{"compound": "rhombohedral CoHf₃S₆", "space_group": "R3̄", "method": "r2SCAN meta-GGA", "S NQCC (absolute value) [MHz]": 4.86, "maximum sulfur nuclear quadrupole resonance (NQR) frequency [MHz]": 2.49}
{"compound": "LaPtZn4", "space_group": "Pmma", "method": "r2SCAN meta-GGA", "main component Vzz of the EFG tensor at La [×10²¹ V/m²]": 5.22, "La NQCC (absolute value) [MHz]": 26.0, "maximum lanthanum nuclear quadrupole resonance (NQR) frequency [MHz]": 5.50}
{"compound": "tetragonal Al₃Ba₂Ge₄Mg", "space_group": "P4̄m2", "method": "r2SCAN meta-GGA", "ρλ along the worst axis [×10⁻¹⁶ Ω m²]": 254}
{"compound": "orthorhombic FeN₃Sr", "space_group": "Cmcm", "method": "r2SCAN meta-GGA", "heat of formation [eV per atom]": -0.50}
{"compound": "trigonal Al₃As₄B₃Sb₂", "space_group": "P3m1", "system": "-1.5% biaxial strain in the (0001) plane", "method": "GGA-PBEsol", "average volume per atom [Å³/atom]": 19.2}
{"compound": "rhombohedral InSe(0001) grown on tetragonal ScVO₄(100)", "method": "r2SCAN+rVV10 with HSE06 band edges", "band offset VBM(InSe) − VBM(ScVO₄) [eV]": 3.34, "band offset CBM(InSe) − CBM(ScVO₄) [eV]": 0.32}
{"compound": "monoclinic C₁₀H₄Br₄N₂", "space_group": "Cc", "method": "r2SCAN+rVV10", "electron effective mass for density of states calculations [m_e]": 4.8, "300 K effective density of conduction-band states NC [cm^-3]": 2.6e+20, "energy distance from the lowest conduction band to the next [eV]": 0.06, "hole effective mass mp* [m_e]": 11, "hole DOS effective mass [m_e]": 10, "effective density of states in the valence band at 300 K [cm^-3]": 8.1e+20}
{"compound": "tetragonal B₂Ta₃(201) surface", "space_group": "P4/mbm", "method": "r2SCAN meta-GGA", "remark": "on (201), next to Ta", "energy barrier for CH₄ dissociation from the molecularly adsorbed state (r²SCAN) [eV]": 0.62, "r2SCAN activation energy for CH₄ dissociation from the gas phase [eV]": 0.445, "final-state energy for CH₄ dissociation onto adjacent sites (r2SCAN) [eV]": -1.74, "r2SCAN saddle-point energy for CH₄ dissociation [eV]": 0.45}
{"compound": "cubic Pb₃Y", "space_group": "Pm3̄m", "method": "HSE06 hybrid DFT", "average volume per atom [Å³/atom]": 28.5, "experiment": "volume = 28.05 Å³/atom (diffraction)"}
{"compound": "hexagonal Ba₄I₆O", "space_group": "P6₃mc", "method": "r2SCAN+rVV10 shifted to the HSE06 gap", "refractive index in the long-wavelength limit": 1.99, "ε∞": 3.95, "real part of the complex refractive index at 589 nm": 2.04, "zero-frequency electronic birefringence Δn(0)": 0.008, "birefringence at a wavelength of 589 nm": 0.009, "V-number": 25}
{"compound": "CaTi2O4-type Al₂MgO₄", "system": "hole self-trapping", "method": "r2SCAN meta-GGA", "E_trap [eV]": 0.88, "level position above the VBM [eV]": 2.38, "lattice distortion energy [eV]": 1.50, "migration barrier [eV]": 0.05}
{"compound": "beta-N₂SZr₂", "method": "r2SCAN + SOC", "remark": "The undoped crystal's own electrons and holes change the coefficient by 10 μV/K or more up to 10¹⁸ per cm³ at 900 K, and the second set's often at heavier doping and lower temperature too. Those values hang on the gap, and on giving electrons and holes the same relaxation time. r2SCAN usually makes a gap too narrow. HSE06 gives these bands a gap of 1.43 eV", "intrinsic carrier concentration ni at T = 600 K [cm^-3]": 6e+15, "intrinsic carrier concentration ni at T = 900 K [cm^-3]": 2.1e+17}